First electron affinity
- Au: 223 kJ/mol
- Hg: no stable anion
- Tl: 31 kJ/mol
- Pb: 34 kJ/mol
- Bi: 91 kJ/mol
- At: 233 kJ/mol